compound & symmetry & case & measured & functional & remark & result \\
\hline
TbCoGe & Pnma, orthorhombic & - & - & r2SCAN meta-GGA & - & plasma frequency 1.90 eV; rms Fermi velocity 1.68 ×10⁵ m/s; resistivity times mean free path 25.2 ×10⁻¹⁶ Ω m²; lowest plasma frequency 1.82 eV; highest plasma frequency 1.99 eV; resistivity times mean free path along best axis 24.0 ×10⁻¹⁶ Ω m² \\
ScFeRu$_{2}$C & P4/mmm, tetragonal & - & - & r2SCAN meta-GGA & - & elastic constant (C11) 420 GPa; elastic constant (C12) 154 GPa; elastic constant (C13) 102 GPa; elastic constant (C33) 406 GPa; elastic constant (C44) 64.9 GPa; elastic constant (C66) 138 GPa \\
WMo$_{3}$Se$_{6}$Te$_{2}$ & Imm2, orthorhombic & neutral W-on-Te antisite, 24-atom cell, from the pure elements & - & rVV10 & - & defect formation energy 4.47 eV \\
TlScSe2 & P63/mmc & temperature: 300, bands: hse06, carriers: electrons, doping: 19 & - & AMSET without the carriers' screening of phonons (r2SCAN's bands fitted to HSE06's, with spin-orbit coupling) & - & mobility of electrons at 300 K by AMSET 21 cm²/(V s); mobility of electrons at 300 K by AMSET along the second-best axis 24 cm²/(V s); share of polar phonons in the pure crystal's scattering of electrons at 300 K 98 %; rate at which polar phonons scatter electrons in the pure crystal at 300 K 118.1 per ps; mobility with 10¹⁹ electrons per cm³ at 300 K by AMSET 18 cm²/(V s); conductivity with 10¹⁹ electrons per cm³ at 300 K by AMSET 28 S/cm \\
CuAu3Al2 & Imma & - & - & r2SCAN meta-GGA & - & absorption of a small sphere in water (400 to 700 nm) 15 μm²/μm³; absorption of a small sphere in water (700 to 1350 nm) 3.6 μm²/μm³ \\
MgGa$_{4}$O$_{7}$ & C2/c, monoclinic & - & - & r2SCAN meta-GGA & - & static permittivity 13.5 \\
YSi$_{8}$O & R$\bar{3}$m, rhombohedral & temperature: 300 & - & r2SCAN meta-GGA & - & lattice thermal conductivity along c at 300 K by the Boltzmann equation in r2SCAN 14.33 W/(m K) \\
Li$_{2}$PdH$_{4}$ & I4/mmm, tetragonal & - & - & r2SCAN meta-GGA & - & volume 9.4 Å³/atom \\
SbSeS & Cm, monoclinic & - & - & PET-MAD-S 1.6+D3(BJ) (machine-learned potential) & - & shear modulus (Hill average) 12.92 GPa; Young's modulus (Hill average) 32.86 GPa; highest zone-centre vibration of the computed cell 361.1 cm⁻¹; Poisson's ratio (Hill average) 0.272 \\
La$_{2}$Rh$_{2}$PdSi$_{3}$ & Amm2, orthorhombic & - & - & DFT (PBEsol) & - & volume 18.7 Å³/atom \\
C$_{12}$H$_{16}$B$_{2}$CaO$_{6}$ & P$\bar{1}$, triclinic & - & - & r2SCAN+rVV10 shifted to the HSE06 gap & - & onset of direct absorption at 1 per μm 5.19 eV; calculated onset above band gap 0.04 eV; onset of direct absorption at 10 per μm 5.50 eV; direct absorption at 589 nm 0.00 per μm; efficiency of an ideal solar cell 0.5 μm thick by direct absorption 0.0 % \\
Mn2AlC & P63/mmc & (10-10) surface & - & r2SCAN meta-GGA & - & surface energy 1.71 J/m2 \\
CoNi$_{2}$ZnN & P4/mmm, tetragonal & - & - & r2SCAN meta-GGA & - & wavelength (dip in reflectance) 470 nm; reflectance (dip in reflectance) 35 % \\
Hg$_{3}$BeTe$_{4}$ & P$\bar{4}$3m, cubic & - & - & r2SCAN+rVV10 & - & mean electron mass 0.06 m_e \\
MnPt$_{4}$Zn$_{3}$ & I4/mmm, tetragonal & - & - & r2SCAN meta-GGA & - & energy of formation -0.66 eV/atom \\
La$_{2}$Co$_{2}$In$_{2}$C & C2/m, monoclinic & - & - & r2SCAN meta-GGA & The state that began with all its spins parallel has lost its moments, and lies 5.2 meV per spin above this order in r2SCAN, which is far less than parallel spins do in the model. So its spins don't follow the model, and none of these values can be relied on & Neel temperature 61 K; magnon bandwidth 165 meV; fastest magnon speed 71 km/s \\
Li3BO & Immm & (015) surface & - & r2SCAN meta-GGA & perhaps lowered by a distortion & surface energy 0.39 J/m2 \\
Cr2CoIr9 & P4/mmm & - & - & r2SCAN meta-GGA & - & site moments (Cr) 2.36 μB; site moments (Co) -1.95 μB \\
Li$_{2}$TlCoO$_{4}$ & I$\bar{4}$2m, tetragonal & - & - & r2SCAN+U & - & site moments (Co) 2.85 μB; site moments (O) 0.19 μB \\
Y$_{4}$MgCr$_{3}$O$_{12}$ & P$\bar{1}$, triclinic & - & - & r2SCAN+U & - & elastic constant (C24) -0.7 GPa; elastic constant (C25) -2.0 GPa; elastic constant (C26) -0.7 GPa; elastic constant (C34) 2.9 GPa; elastic constant (C35) 5.2 GPa; elastic constant (C36) -0.3 GPa \\
BaTiS3 & C2/m & on the lattice of BaHfS3 & unstrained BaTiS3 (hexagonal room-temperature phase, P63cm): band gap 0.3 eV (300 K, scanning tunnelling spectroscopy) & rev-vdW-DF2 & - & calculated band gap 0.00 eV \\
BeCd$_{2}$Te$_{3}$ & P3m1, trigonal & on the lattice of BeZn2Te3 & - & GW (G0W0 from HSE06) & - & calculated band gap 2.52 eV \\
BaCoPtO$_{4}$ & R3, rhombohedral & - & - & r2SCAN+U & - & volume 14.4 Å³/atom \\
CuGaGe$_{13}$Si$_{17}$ & Pm, monoclinic & - & - & r2SCAN meta-GGA & - & states at the Fermi level 0.10 per eV per atom \\